At the r2SCAN+rVV10 level, orthorhombic ZnBa2Se3 (space group Pnma, No. 62) shows a vibrational entropy (50 K) of 38.4 J/(mol K), a vibrational entropy (100 K) of 105.0 J/(mol K), a vibrational entropy (200 K) of 196.2 J/(mol K), a vibrational entropy (298 K) of 253.2 J/(mol K), a vibrational entropy (600 K) of 356.4 J/(mol K) and a vibrational entropy (1000 K) of 432.0 J/(mol K). According to r²SCAN, monoclinic YAsP4 (space group P2_1/m, No. 11) has an isochoric heat capacity (50 K) of 27.0 J/(mol K), an isochoric heat capacity (100 K) of 67.2 J/(mol K), an isochoric heat capacity (200 K) of 111.6 J/(mol K), an isochoric heat capacity (298 K) of 129.0 J/(mol K), an isochoric heat capacity (600 K) of 144.0 J/(mol K) and an isochoric heat capacity (1000 K) of 147.6 J/(mol K). According to r²SCAN, RbAu2Pb2 (space group C2/m) has an energy above hull of 0.0 meV/atom, a cohesive energy of 2.91 eV/atom, a states at Fermi level of 0.32 per eV per atom, an unenhanced Sommerfeld coefficient of 3.75 mJ/(mol K²), a density of 9.60 g/cm³ and a formation energy with spin-orbit coupling of -0.253 eV/atom. As measured, InPt2U2 (P4/mbm) has a Sommerfeld coefficient of 850 mJ/(mol K²) (U3Si2 type). At the r²SCAN level, tetragonal InPt2U2 (space group P4/mbm, No. 127) shows an energy above hull of 0.0 meV/atom, a cohesive energy of 5.74 eV/atom, a states at Fermi level of 1.02 per eV per atom, an unenhanced Sommerfeld coefficient of 12.05 mJ/(mol K²), a density of 14.41 g/cm³ and a formation energy with spin-orbit coupling of -0.803 eV/atom. According to PBEsol+DMFT, orthorhombic GaAuCu2Se2S2 (space group Fmm2, No. 42) (m/n superlattice, m = 1, n = 1) has an electronic heat capacity coefficient γ of 15.624 mJ/(mol K²). Experiment gives Os4LaSb12 (Im-3) a Sommerfeld coefficient of 54.1 mJ/(mol K²) (below 4 K, by thermal-relaxation calorimetry, on a single crystal). At the r²SCAN level, skutterudite Os4LaSb12 shows an energy above hull of 0.0 meV/atom, a cohesive energy of 4.20 eV/atom, a states at Fermi level of 0.58 per eV per atom, an unenhanced Sommerfeld coefficient of 23.1 mJ/(mol K²), a density of 9.54 g/cm³ and a formation energy with spin-orbit coupling of -0.253 eV/atom. At the PBEsol+DMFT level, B2 AlCo (space group Pm-3m, No. 221) shows an electronic heat capacity coefficient γ of 2.120 mJ/(mol K²). At the r2SCAN+rVV10 level, orthorhombic Ni2Se (space group Cmcm, No. 63) shows an energy above hull of 64 meV/atom, a cohesive energy of 4.36 eV/atom, a states at Fermi level of 0.68 per eV per atom, an unenhanced Sommerfeld coefficient of 4.80 mJ/(mol K²) and a density of 7.08 g/cm³. According to r2SCAN+rVV10, triclinic V2CuF12 (space group P-1, No. 2) has an isochoric heat capacity (50 K) of 64 J/(mol K), an isochoric heat capacity (100 K) of 146 J/(mol K), an isochoric heat capacity (200 K) of 246 J/(mol K), an isochoric heat capacity (298 K) of 296 J/(mol K), an isochoric heat capacity (600 K) of 350 J/(mol K) and an isochoric heat capacity (1000 K) of 364 J/(mol K). At the a learned potential, harmonic, on a structure that the potential relaxed and DFT didn't level, monoclinic Al24FeY7O48 (space group C2, No. 5) (element: Fe) shows a ratio of the lowest phonon gap's upper edge to its lower (1 if there is no gap) by a learned potential of 1.03, a zero-point energy by a learned potential of 85.9 meV per atom, a vibrational entropy at 298 K by a learned potential of 1096 J/(mol K), a mean frequency of Fe's vibrations by a learned potential of 211 cm⁻¹ and a root-mean-square displacement of Fe along one axis at 298 K by a learned potential of 0.075 Å. At the PBEsol+DMFT level, trigonal Fe4MoTa (space group P-3m1, No. 164) shows an electronic heat capacity coefficient γ of 34.074 mJ/(mol K²). According to PET-MAD, harmonic, at constant volume, on a structure that the potential relaxed and DFT didn't, trigonal TiSi2N4 (space group P-3m1, No. 164) has a harmonic heat capacity at 298 K by a learned potential of 102.9 J/(mol K). According to r²SCAN, Ca4PtGa3 (space group Pmm2) has an energy above hull of 27 meV/atom, a cohesive energy of 3.48 eV/atom, a states at Fermi level of 0.56 per eV per atom, an unenhanced Sommerfeld coefficient of 10.48 mJ/(mol K²), a density of 4.62 g/cm³ and a formation energy with spin-orbit coupling of -0.657 eV/atom. According to PBEsol+DMFT, orthorhombic Co2Mn2TiZr (space group C222_1, No. 20) has an electronic heat capacity coefficient γ of 47.700 mJ/(mol K²). At the r²SCAN level, monoclinic AuPd (space group C2/m, No. 12) shows an energy above hull of 20 meV/atom, a cohesive energy of 3.85 eV/atom, a states at Fermi level of 0.53 per eV per atom, an unenhanced Sommerfeld coefficient of 2.52 mJ/(mol K²), a density of 15.56 g/cm³ and a formation energy with spin-orbit coupling of -0.101 eV/atom. According to r²SCAN, SrEuNb4O12 (space group Amm2) has an energy above hull of 77 meV/atom, a cohesive energy of 6.60 eV/atom, a states at Fermi level of 0.27 per eV per atom, an unenhanced Sommerfeld coefficient of 11.3 mJ/(mol K²) and a density of 5.43 g/cm³. According to PBEsol+DMFT, a (010)-oriented surface of monoclinic Ga2RuMg (space group P2_1/c, No. 14) (3.7 Å thick film) has an electronic heat capacity coefficient γ of 6.492 mJ/(mol K²). According to r²SCAN, tetragonal Ni2CeAs2 (space group P4/nmm, No. 129) has a vibrational entropy (50 K) of 18.0 J/(mol K), a vibrational entropy (100 K) of 60.5 J/(mol K), a vibrational entropy (200 K) of 129.5 J/(mol K), a vibrational entropy (298 K) of 175.5 J/(mol K), a vibrational entropy (600 K) of 260.0 J/(mol K) and a vibrational entropy (1000 K) of 323.5 J/(mol K). At the r²SCAN level, Ti5Ga6 (space group Immm) shows an energy above hull of 96 meV/atom, a cohesive energy of 4.10 eV/atom, a states at Fermi level of 0.50 per eV per atom, an unenhanced Sommerfeld coefficient of 13.0 mJ/(mol K²) and a density of 6.20 g/cm³. In the lab, Pb2Sb2O7 (phase not stated) shows a heat capacity of 215 J/(mol K) (298.15 K). At the r²SCAN level, orthorhombic Pb2Sb2O7 (space group Ima2, No. 46) shows an isochoric heat capacity (50 K) of 53 J/(mol K), an isochoric heat capacity (100 K) of 107 J/(mol K), an isochoric heat capacity (200 K) of 180 J/(mol K), an isochoric heat capacity (298 K) of 219 J/(mol K), an isochoric heat capacity (600 K) of 257 J/(mol K) and an isochoric heat capacity (1000 K) of 267 J/(mol K). According to r²SCAN, orthorhombic CuMg14Y (space group Amm2, No. 38) has an energy above hull of 63 meV/atom, a cohesive energy of 1.98 eV/atom, a states at Fermi level of 0.42 per eV per atom, an unenhanced Sommerfeld coefficient of 15.7 mJ/(mol K²) and a density of 2.28 g/cm³. When Ca (Fm-3m) is measured, the linear thermal expansion coefficient is 22.3 10⁻⁶/K (α, fcc, 273 to 673 K, average over range), the Grüneisen parameter is 1.14 (fcc), the heat capacity is 26.3 J/(mol K) (273 to 373 K) and the standard entropy is 41.6 J/(mol K) (fcc, 298 K). At the PET-OMAD-S (machine-learned potential) level, fcc Ca (space group Fm-3m) shows a mean linear thermal expansion coefficient at 300 K of 20.96 10⁻⁶/K, a mean Grüneisen parameter at 300 K of 1.117, a heat capacity at constant pressure at 300 K of 24.82 J/(mol K) and an entropy at 298.15 K of 41.76 J/(mol K). At the r²SCAN level, cubic Cr4CdSe8 (space group F-43m, No. 216) shows an energy above hull of 43 meV/atom, a cohesive energy of 3.44 eV/atom, a states at Fermi level of 0.19 per eV per atom, an unenhanced Sommerfeld coefficient of 5.7 mJ/(mol K²) and a density of 5.42 g/cm³. At the r²SCAN level, rhombohedral TlPtP2O8 (space group R-3, No. 148) shows an energy above hull of 80 meV/atom, a cohesive energy of 4.71 eV/atom, a states at Fermi level of 0.35 per eV per atom, an unenhanced Sommerfeld coefficient of 10.1 mJ/(mol K²), a density of 6.29 g/cm³ and a formation energy with spin-orbit coupling of -1.602 eV/atom.